{"compound": "orthorhombic O6 Pd1 Pt2 Zn1", "space_group": "Cmmm", "method": "r2SCAN+SOC", "remark": "The undoped crystal's own electrons and holes change the coefficient by 10 μV/K or more up to 10¹⁹ per cm³ at 900 K, and the second set's often at heavier doping and lower temperature too. Those values hang on the gap, and on giving electrons and holes the same relaxation time. r2SCAN usually makes a gap too narrow. HSE06 gives these bands a gap of 2.18 eV", "intrinsic Seebeck coefficient along the a axis at 600 K [uV/K]": -731, "intrinsic Seebeck coefficient along the a axis at 900 K [uV/K]": -593, "thermopower S (undoped, b direction, 600 K) [uV/K]": -747, "thermopower S (undoped, b direction, 900 K) [uV/K]": -610, "Sc (undoped, 600 K) [uV/K]": 645, "Sc (undoped, 900 K) [uV/K]": 437}
{"compound": "1L SnO supported on Ca2N", "method": "r2SCAN+rVV10", "remark": "the sheet didn't stay whole", "ideal work of separation (unrelaxed) [J/m2]": 1.548, "interfacial spacing [Å]": 2.931, "WF of the contact [eV]": 3.572, "VL shift on addition of the two-dimensional layer [eV]": 0.112}
{"compound": "orthorhombic Ag1 Bi1 Ca2 S4", "space_group": "Fmm2", "system": "Ca_Ag center", "method": "r2SCAN with HSE06 band edges", "(+1/0) CTL above the VBM [eV]": 1.31, "(+1/0) CTL below the CBM [eV]": 0.00}
{"compound": "monoclinic Ca2 F7 Sr1", "space_group": "C2/m", "method": "DFT (r2SCAN)", "F 2p PDOS per atom integrated over occupied states": 5.7, "band center ε_2p − E_VBM of occupied F states [eV]": -1.29}
{"compound": "orthorhombic Ac2 H1 In1 S5", "space_group": "Cmc2_1", "method": "DFT (r2SCAN)", "energy above the convex hull [meV/atom]": 0.0, "E_coh per atom [eV atom⁻¹]": 4.65, "ρ [g/cc]": 5.69, "heat of formation with spin-orbit effects included [eV atom⁻¹]": -1.692}
{"compound": "orthorhombic O4 Sb1 V1", "space_group": "Pnna", "method": "DFT (r2SCAN)", "ρ [g/cc]": 5.24, "E_coh per atom [eV atom⁻¹]": 5.15, "experiment": "O4 Sb1 V1 (P42/mnm): density 5980 kg/m³"}
{"compound": "trigonal Sb5 Te4", "space_group": "P-3m1", "system": "(01-13) slab", "method": "r2SCAN+rVV10", "surface energy per unit area [J/m2]": 0.34}
{"compound": "LaSm3", "space_group": "P63/mmc", "method": "DFT (r2SCAN)", "bulk modulus B0 [GPa]": 31}
{"compound": "rhombohedral Bi2 Sn3 Te6", "space_group": "R-3m", "method": "hybrid DFT (HSE06)", "calculated monolayer band gap [eV]": 0.67}
{"compound": "triclinic Pb4 S13 Sb6", "space_group": "P1", "method": "r2SCAN+rVV10", "calculated E_gap [eV]": 1.22}
{"compound": "Sr7AuGa16Te16Se16", "space_group": "P2", "method": "DFT (r2SCAN)", "G-modulus [GPa]": 16, "modulus of elasticity [GPa]": 39}
{"compound": "cubic N3 Y4", "space_group": "Pm-3m", "method": "DFT (r2SCAN)", "interband imaginary permittivity ε″ at 0.5 eV": 18, "interband imaginary permittivity ε″ at 0.75 eV": 22, "interband imaginary permittivity ε″ at 1 eV": 16, "interband imaginary permittivity ε″ at 1.25 eV": 6.8, "interband imaginary permittivity ε″ at 1.5 eV": 6.5, "interband imaginary permittivity ε″ at 2 eV": 6.9}
{"compound": "orthorhombic LaTaO4", "method": "r2SCAN, harmonic", "r2SCAN-calculated lowest optical vibrational frequency at Γ (minus sign for imaginary modes) [cm^-1]": 54, "r2SCAN frequency of the highest-lying Γ phonon before the LO-TO correction [cm^-1]": 828, "ω_min at cell-doubling q-points (r2SCAN, negative if imaginary) [cm^-1]": -23, "r²SCAN minimum phonon frequency (negative if imaginary, otherwise set to 0) [cm^-1]": -23, "highest r2SCAN phonon frequency [cm^-1]": 901, "experiment": "LaTaO4 (P21/c): highest zone-centre phonon 832 cm⁻¹ (polycrystal, 97.5% dense, infrared reflectivity fit)"}
{"compound": "hexagonal Pd2 Sn1 Zr1", "space_group": "P6_3/mmc", "method": "optB88-vdW", "D(E) averaged from about 0.2 eV below to about 0.2 eV above EF [states/eV per atom]": 0.649}
{"compound": "tetragonal Cd2 Hg2 Se5 Zn1", "space_group": "I-4m2", "system": "V_Se center, 2c site (0, 0.5, 0.25), most favorable growth conditions for this defect", "method": "r2SCAN+rVV10 with HSE06 band edges", "formation energy for EF in the middle of the band gap [eV]": 0.75}
{"compound": "rh-In2O3", "system": "conduction electrons", "method": "r2SCAN+SOC", "900 K Seebeck coefficient when doped to 1e+18 carriers per cubic centimeter [uV/K]": -427, "900 K Seebeck coefficient when doped to 1e+19 carriers per cubic centimeter [uV/K]": -235, "900 K Seebeck coefficient when doped to 1e+20 carriers per cubic centimeter [uV/K]": -85}
{"compound": "orthorhombic In1 La2 Pd2", "space_group": "Cmmm", "method": "DFT (r2SCAN)", "PDOS(EF) of lanthanum 5d orbitals per eV per atom of La": 0.83, "PDOS(EF) of lanthanum 4f orbitals per eV per atom of La": 0.076, "PDOS(EF) of palladium 4d orbitals per eV per atom of Pd": 0.11, "PDOS(EF) of indium 5s orbitals per eV per atom of In": 0.021, "PDOS(EF) of indium 5p orbitals per eV per atom of In": 0.58}
{"compound": "TiAl3-type Pd3In", "system": "temp. 600 K", "method": "DFT (r2SCAN)", "remark": "metallic, and in good metals electrons carry most of the heat; by r2SCAN, their part is 170 W/(m K) at 300 K; the lattice part leaves out scattering by electrons, so may be too high", "phonon thermal conductivity [W/m-K]": 2.9, "κL (isotopically pure) [W/m-K]": 3.0, "lattice thermal conductivity κL for 100 nm grains [W/m-K]": 2.7, "lattice thermal diffusivity [mm²/s]": 1.1, "heat capacity at constant volume (Cv) [MJ/(m³ K)]": 2.57, "Cv-weighted anharmonic phonon linewidth as % of frequency": 5.5}
{"compound": "monoclinic C5H5ClCuN3O2", "space_group": "P2_1/c", "method": "r2SCAN+rVV10", "mh* normal to the bc plane [m₀]": 6.7}
{"compound": "tetragonal Ca1 Cu1 Ge2 Pt1", "space_group": "I-4m2", "system": "(100) slab, film thickness 8.4 Å", "method": "rev-vdW-DF2", "remark": "doubtful: it includes the strain energy of another functional's geometry", "surface energy per unit area [J/m2]": 1.03}
{"compound": "CsTl3Po2", "space_group": "Immm", "method": "r2SCAN+rVV10", "Po 6p PDOS per atom integrated over occupied states": 4.4, "band center ε_6p − E_VBM of occupied Po states [eV]": -1.86}
{"compound": "C2H2BrN3Zn", "space_group": "P21/c", "method": "r2SCAN+rVV10", "average volume per atom [Å3/atom]": 14.6, "experiment": "volume 15.06 Å³/atom (90 K, diffraction)"}
{"compound": "tetragonal Ba1 In3 Ni1", "space_group": "I4mm", "method": "DFT (r2SCAN)", "DOS at EF [per eV per atom]": 0.60}
{"compound": "orthorhombic Cl4 Rb2 Sr1", "space_group": "Pbam", "method": "r2SCAN+rVV10", "c-axis electron effective mass [m₀]": 0.46, "effective electron mass in the a direction [m₀]": 0.51, "b-axis electron effective mass [m₀]": 0.54}
{"compound": "Ti3Nb2Au3C4", "space_group": "P63/mmc", "method": "DFT (PBEsol)", "calculated E_gap [eV]": 0.00}
{"compound": "Mg4MnNi7", "space_group": "P2/m", "system": "far pair", "method": "HISS", "remark": "doubtful", "degree of spin polarisation around EF [%]": -12.25, "net spin magnetic moment per cell [Bohr magnetons]": 15.2}
{"compound": "monoclinic Ag1 Au3 Pd2 Pt5", "space_group": "Cm", "method": "PET-OMat-S (machine-learned potential)", "transverse sound velocity vt of the polycrystalline aggregate [km/s]": 1.451, "elastic Debye temperature θD [K]": 192.9}
{"compound": "alpha-SrGe(PO4)2", "system": "Ga_Sr center", "method": "the study of a defect in HSE06 (with r2SCAN's lattice and size correction)", "donor ionisation energy EC − ED calculated with HSE06 [eV]": 3.64, "EA − E_VBM of the defect (HSE06) [eV]": 3.11, "min(ET − EV, EC − ET) for the deepest defect level in HSE06 [eV]": 3.11}
{"compound": "triclinic Ni1 Pt1 V10", "space_group": "P-1", "method": "MACE-MPA-0 (machine-learned potential)", "elastic Debye temperature θD [K]": 389.1}
{"compound": "tetragonal Mg1 O4 Te1", "space_group": "I-4", "method": "HSEsol", "calculated E_gap [eV]": 5.09}
{"compound": "monoclinic Nb2 Se4 Zn1", "space_group": "C2/m", "method": "DFT (r2SCAN)", "G-modulus [GPa]": 33.9, "modulus of elasticity [GPa]": 89.2, "Poisson's ratio": 0.32, "ρ [g/cc]": 6.66, "K [GPa]": 80.1, "Ranganathan–Ostoja-Starzewski anisotropy index": 1.8}
{"compound": "HfTiCSb", "space_group": "P63mc", "method": "DFT (r2SCAN)", "PDOS(EF) of hafnium 5d orbitals per eV per atom of Hf": 0.51, "PDOS(EF) of titanium 3d orbitals per eV per atom of Ti": 0.96, "PDOS(EF) of carbon 2p orbitals per eV per atom of C": 0.089, "PDOS(EF) of antimony 5s orbitals per eV per atom of Sb": 0.025, "PDOS(EF) of antimony 5p orbitals per eV per atom of Sb": 0.55}